Simulation summary

ordered InP<sub>0.5</sub>As<sub>0.5</sub> (P3m1, trigonal) was studied in PET-OMAD-S (machine-learned potential), where its B<sub>0</sub> equals 59 GPa.
Within LDA, rocksalt caesium fluoride is found to have a G<sub>VRH</sub> of 11.93 GPa, a modulus of elasticity (Hill average) of 32.05 GPa, an elastic stiffness coefficient c<sub>11</sub> of 67.15 GPa, an elastic stiffness coefficient c<sub>12</sub> of 17.61 GPa, an elastic stiffness coefficient c<sub>44</sub> of 6.96 GPa and a Hill-averaged Poisson ratio of 0.343. In the lab, it shows a shear modulus of 9.61 GPa (NaCl structure, polycrystal, 298 K, Voigt-Reuss-Hill average of single-crystal constants, from single-crystal elastic constants), a Young's modulus of 25.41 GPa (NaCl structure, polycrystal, 298 K, Voigt-Reuss-Hill average of single-crystal constants, from single-crystal elastic constants), a C11 of 44.06 GPa (NaCl structure), a C12 of 13.8 GPa (NaCl structure), a C44 of 7.03 GPa (NaCl structure) and a Poisson's ratio of 0.323 (NaCl structure, polycrystal, 298 K, Voigt-Reuss-Hill average of single-crystal constants, from single-crystal elastic constants).
Within r²SCAN, GeLiTb<sub>3</sub>Te<sub>3</sub> (Pm-3m, cubic) (remark: 4f moments left out) is found to have a net spin moment of 0.00 μB per atom.
GaN<sub>3</sub>Sc<sub>2</sub> (I4/mmm, tetragonal) (-4.5% uniaxial strain parallel to [001]) was studied in mBJ, where its electron band mass equals 0.41 m₀.
Within HSE06, Cs2NaCeF6 (Fm-3m) is found to have a calculated E<sub>g</sub> of 4.46 eV.
Within PBEsol, ordered KI<sub>0.75</sub>Cl<sub>0.25</sub> (Pm-3m, cubic) is found to have a volume per atom of 40.6 Å3/atom.
Co<sub>7</sub>Ni (P-6m2, hexagonal) was studied in r²SCAN, where its density ρ equals 9.20 g/cc, its energy above the lowest-energy combination of other phases equals 20 meV/atom, its atomisation energy per atom equals 4.71 eV per atom and its electronic density of states at the Fermi level N(E<sub>F</sub>) equals 0.75 per eV per atom.
Within Stillinger-Weber (force field), CdTe (cadmium(II) telluride) is found to have a volume per atom of 34.4 Å3/atom. Experimentally, it has a volume of 34.01 Å³/atom (diffraction).
Within r²SCAN+U, CsMn<sub>2</sub>O<sub>3</sub> (C222<sub>1</sub>, orthorhombic) is found to have a calculated E<sub>g</sub> of 0.97 eV.
Within HSE06, BRbSe<sub>3</sub>Tl<sub>2</sub> (P2<sub>1</sub>/c, monoclinic) is found to have a calculated smallest direct band-gap energy E<sub>g</sub>,dir of 2.61 eV.
Within PBEsol, Tl (elemental thallium) (P6<sub>3</sub>/mmc, hexagonal) is found to have a density ρ of 11.85 g/cc, an average nearest-neighbor distance of 3.366 Å, an a of 3.508 Å, a unit cell dimension c of 5.377 Å and an average distance from the Tl site to its 12 nearest neighbors of 3.437 Å. Experimentally, it has a density of 11.85 g/cm³ (hex) and a = 3.46, c = 5.53 Å (hexagonal).
Within r²SCAN, for the best-conducting or the mean polarisation, PdS<sub>2</sub>V (P6<sub>3</sub>/mmc, hexagonal) is found to have a first plasmon energy E<sub>p</sub> (best-conducting or mean polarisation) of 7.57 eV.